Calculated properties

Compound, Symmetry, Case, Theory, Remark, Result, experimental value
m-ZrO₂, -, Al_Zr–Hf_Zr, hybrid DFT (HSE06), -, binding energy (positive if they attract) (Al_Zr(0) + Hf_Zr(0) → Al_Zr–Hf_Zr(0)) 0.01 eV; binding energy (positive if they attract) (Al_Zr(-1) + Hf_Zr(0) → Al_Zr–Hf_Zr(-1)) 0.01 eV, -
Ag₂SnSSe₂, "Cmc2₁, orthorhombic", -, r2SCAN+D3(BJ)-ATM, doubtful: it includes the strain energy of another functional's geometry, formation energy -0.30 eV/atom, -
NaTaN₂, "R3̄m, rhombohedral", holes, r2SCAN + SOC, -, Seebeck coefficient at 900 K (doping 1e+18 per cm³) 700 μV/K; Seebeck coefficient at 900 K (doping 1e+19 per cm³) 503 μV/K; Seebeck coefficient at 900 K (doping 1e+20 per cm³) 313 μV/K; Seebeck coefficient at 900 K (doping 1e+21 per cm³) 166 μV/K, -
CaTiTeO6, P312, at 300 K, DFT (r2SCAN), -, median free path (heat carriers) 30 nm; median speed (heat carriers) 3.1 km/s; median lifetime (heat carriers) 8.8 ps, -
zircon LuVO₄, -, Si_V center, r2SCAN with HSE06 band edges, further charges may be stable, unpaired electrons (charge 0) 1; unpaired electrons (charge -1) 0.00, -
La₂YPdPt₂Sn₃, "Amm2, orthorhombic", -, DFT (r2SCAN), -, width of hyperbolic range 0.00 eV; mean interband ε2 from 800 to 2500 nm 29, -
Zn₂C, "Fm3̄m, cubic", -, PBEsol+D3, -, shear modulus (Hill average) 70.93 GPa; Young's modulus (Hill average) 180.8 GPa; elastic constant C11 301.7 GPa; elastic constant C12 49.51 GPa; elastic constant C44 47.29 GPa; Poisson's ratio (Hill average) 0.274, -
CuAlSe₂(101) with an InP(110) overlayer, -, -, r2SCAN+rVV10 with HSE06 band edges, -, valence offset (film less substrate) 0.04 eV; conduction offset (film less substrate) -0.88 eV, -
bixbyite Y₂O₃, -, Hf_Y–N_O, hybrid DFT (HSE06), -, transition level above valence band (+3/+1) 1.43 eV; transition level below conduction band (+3/+1) 4.23 eV; transition level above valence band (+1/0) 2.05 eV; transition level below conduction band (+1/0) 3.61 eV; transition level above valence band (0/-1) 5.44 eV; transition level below conduction band (0/-1) 0.22 eV, -
CaH₂P₂O₇, "C2/c, monoclinic", Na_Ca center, r2SCAN with HSE06 band edges, further charges may be stable, zero phonon line (electron capture at charge 0) 5.25 eV; relaxation energy (electron capture at charge 0) 1.78 eV; mean phonon energy (electron capture at charge 0) 102 meV; lower bound on the Huang Rhys factor (electron capture at charge 0) 17.5; classical barrier to nonradiative capture (electron capture at charge 0) 1.70 eV; emission peak if radiative (electron capture at charge 0) 3.47 eV, -
type-II clathrate Ge, -, Geᵢ center, r2SCAN with HSE06 band edges, further charges may be stable, transition level above valence band (+2/0) 1.08 eV; transition level below conduction band (+2/0) 0.34 eV, -
AuCu I, -, -1.5% biaxial strain in the (100) plane, r2SCAN+SOC, -, volume 14.3 Å³/atom, unstrained AuCu (P4/mmm): volume 14.39 Å³/atom (diffraction)
C₄H₆CdO₂S₄, "C2/c, monoclinic", -, r2SCAN+rVV10, -, formation energy -0.28 eV/atom, -
SbH, C2/m, -, r2SCAN+rVV10, -, electron mass within layers 0.24 m_e; electron density of states mass 1.2 m_e; effective density of conduction states at 300 K 3.4e+19 per cm³; distance to the next conduction band 1.49 eV; hole mass 0.39 m_e; hole mass within layers 0.26 m_e, -
TlCdPCl₆, "P312, trigonal", -, DFT (r2SCAN), -, hole mass (harmonic mean over directions) 1.149 m_e, -
BaSO₄, "Pnma, orthorhombic", holes, HSE06 + SOC, "The holes are so heavy that they may hop rather than move in bands, which the calculation assumes", highest power factor over relaxation time (300 K) 8.8 ×10¹⁰ W/(m K² s); highest power factor over relaxation time (600 K) 11 ×10¹⁰ W/(m K² s); highest power factor over relaxation time (900 K) 12 ×10¹⁰ W/(m K² s), -
Pd₂Pt₅Sb, "Pbam, orthorhombic", -, DFT (r2SCAN), -, states at the Fermi level 0.78 per eV per atom, -
TaSb₂(201̄)/Zr₂Si(211), -, -, r2SCAN+rVV10, -, work of separation 2.32 J/m²; shortest distance across 2.61 Å; contact potential 0.80 eV, -
Nb₄P₅, "I4/m, tetragonal", +1% biaxial strain in the (001) plane, PET-OMat-S (machine-learned potential), -, "energy relative to the unstrained cell 2.715 meV/atom; mean in-plane stress, positive in tension 2.449 GPa", -
Zn₂TeSe, "I4̄2d, tetragonal", -, r2SCAN's bands fitted to HSE06's (with spin-orbit coupling), -, "band gap of the bands used, in HSE06 with spin-orbit coupling 1.95 eV", -
CoSbS3, Pnma, Sb vacancy, hybrid DFT (HSE06), -, transition level above valence band (-1/-3) 0.70 eV; transition level below conduction band (-1/-3) 0.36 eV, -
K2BiScSe4, P2/m, -, r2SCAN+rVV10, -, formation energy -1.40 eV/atom, -
LaTaIr, "P4/nmm, tetragonal", -, DFT (r2SCAN), -, permittivity at 633 nm (ε1) 4.7; permittivity at 633 nm (ε2) 17, -
YNiPd, "Imma, orthorhombic", -, DFT (r2SCAN), -, volume 16.9 Å³/atom, -
Cu2MgS2, P-3m1, electrons, HSE06 + SOC, -, Seebeck coefficient at 300 K (doping 1e+18 per cm³) -286 μV/K; Seebeck coefficient at 300 K (doping 1e+19 per cm³) -116 μV/K; Seebeck coefficient at 300 K (doping 1e+20 per cm³) -30 μV/K, -
AgP₁₀, "P1̄, triclinic", -, r2SCAN+rVV10, -, elastic constant (C45) -2.0 GPa; elastic constant (C46) 1.6 GPa; elastic constant (C56) 1.9 GPa, -
TaV₅C₃ (310), "C2/m, monoclinic", -, DFT (r2SCAN), -, surface energy 2.79 J/m2, -
NaLiTi₃O₇, "Fmmm, orthorhombic", -, DFT (r2SCAN), -, theoretical least direct gap 3.29 eV, -
rhodonite (CaMn₄Si₅O₁₅), -, -, hybrid DFT (HSE06), -, theoretical least direct gap 4.48 eV, -
MgP₄, "P2₁/c, monoclinic", -, DFT (r2SCAN), -, shear modulus 41.8 GPa; Young's modulus 103 GPa; Poisson ratio 0.23; density 2.49 g/cm³; hydrostatic bulk modulus 62.8 GPa; universal anisotropy index 0.30, "density 2.56 g/cm³ (CdP4 type, powder, directly measured density)"
In2AsTe, P4/mmm, -, DFT (r2SCAN), -, bulk modulus 58 GPa, -
LaTi₂Ge₄, "I4/mmm, tetragonal", -, PET-OMat-S (machine-learned potential), -, lowest optical phonon at the zone centre (negative if imaginary) 55.69 cm⁻¹, -